DFT results

Task: estimate the DFT (PBEsol) result for Au (Fm-3m) (at 1.5 GPa).
Answer: a-axis lattice constant 4.068 Å, theoretical density 19.43 g cm⁻³, mean nearest-neighbour distance 2.877 Å, distance from gold to the closest atom in its first coordination shell 2.877 Å, distance from Au to its farthest first-shell neighbor 2.877 Å and volume change -0.820 %
In the lab, Au (face-centered cubic, Fm-3m) at ambient pressure shows a = 4.07 Å (293 K, printed as angstrom, possibly old kX scale). In the lab, Au (fc cubic, Fm-3m) at ambient pressure shows a density of 19.3 g/cm³ (293 K).

Task: estimate the DFT (PBE) result for tetragonal LaC2.
Answer: second-order elastic constant C13 26.82 GPa, second-order elastic constant C33 361.2 GPa, second-order elastic constant C44 9.17 GPa and Voigt-Reuss-Hill Poisson ratio ν_VRH 0.345

Q: What does DFT (PBEsol) give for β-Y2Si2O7 (C2/m)?
A: The theoretical band gap is 4.74 eV.

Task: estimate the r2SCAN+rVV10 result for RbOH·3H2O (Amm2).
Answer: ΔEf -1.19 eV/atom

Q: What does DFT (PBE) give for Na2SbBr4 (I4/mmm) (wavelength: 633, thickness: 10)?
A: The minimum ħω_p over polarizations is 0.10 eV, the transparency bandwidth above the lowest plasmon energy is 0.32 eV, the R at 633 nm is 64 %, the localized surface plasmon resonance quality factor −ε1/ε2 at 633 nm is 0.00, the color coordinate L* is 69 and the CIELAB a* is 25.

Q: What does PBEsol, at 300 K with vibrations give for La3MgO (Pm-3m)?
A: The V(300 K) from PBEsol including phonons is 25.97 Å^3/atom.

Task: estimate the r2SCAN+U result for FeO (C2/c).
Answer: largest site-resolved magnetic moment 3.37 Bohr magnetons, net magnetization 0.00 T and energy of the lowest non-ferromagnetic order relative to the ferromagnetic state -60.5 meV per magnetic atom
In the lab, FeO (Fm-3m) shows an ordered moment of 4.03 μB (for Fe, for the composition Fe₀.₉₉O, at 8 K, by neutron diffraction, on a powder).

Q: What does r2SCAN meta-GGA give for Li3CaF5 (Cmcm)?
A: The total magnetic moment per atom is 0.00 μB/atom.

Task: estimate the DFT (PBEsol) result for Mg2Si (Fm-3m) (+1.2% uniaxial strain along [111]).
Answer: cell volume per atom 21.2 Å^3/atom
In the lab, unstrained Mg2Si (Fm-3m) shows a volume of 21.22 Å³/atom (diffraction).

Q: What does r2SCAN+rVV10 give for Ti2Ga3 (P4/m)?
A: The theoretical density is 6.61 g cm⁻³, the formation energy ΔEcp relative to the most competing phases is -6 meV atom⁻¹, the cohesive energy (E_coh) is 4.31 eV/atom and the Fermi-level density of states is 0.51 per eV per atom.

Q: What does r2SCAN meta-GGA give for Na2FeIO6 (P-31c)?
A: The total magnetic moment per atom is 0.00 μB/atom.

Task: estimate the DFT (PBE) result for Zr3Ti3Si2B (P-62m).
Answer: total magnetic moment per atom 0.00 μB/atom